Calculated properties

Within hybrid DFT (HSE06), Cs2SnAs2Se9 [P21] is found to have a calculated electronic band gap of 1.43 eV. In the lab, Cs2SnAs2Se9 (monoclinic) shows a band gap of 1.45 eV. CsF3 [R-3m] was studied in hybrid DFT (HSE06), where its calculated electronic band gap equals 4.06 eV. Li2O [Fm-3m] was studied in DFT (r2SCAN), where its calculated electronic band gap equals 5.75 eV. When it is measured, the band gap is 8.0 eV (single crystal). Within hybrid DFT (HSE06), MnZn4Se4S [Imm2] is found to have a calculated electronic band gap of 2.69 eV. Within hybrid DFT (HSE06), InSr2SbO6 [C2/m] is found to have a calculated electronic band gap of 3.50 eV. In experiments on InSr2SbO6 (P21/c), the optical gap is 4.0 eV (roughly, leaving aside a weak absorption at lower energies, at room temperature, by diffuse reflectance, on a powder). Within hybrid DFT (HSE06), KBC [P6_3/mmc] is found to have a calculated electronic band gap of 1.13 eV. Within hybrid DFT (HSE06), Sr2YSbO6 [R-3] is found to have a calculated electronic band gap of 5.73 eV. Within hybrid DFT (HSE06), SrMgSF2 [P4mm] is found to have a calculated electronic band gap of 4.56 eV.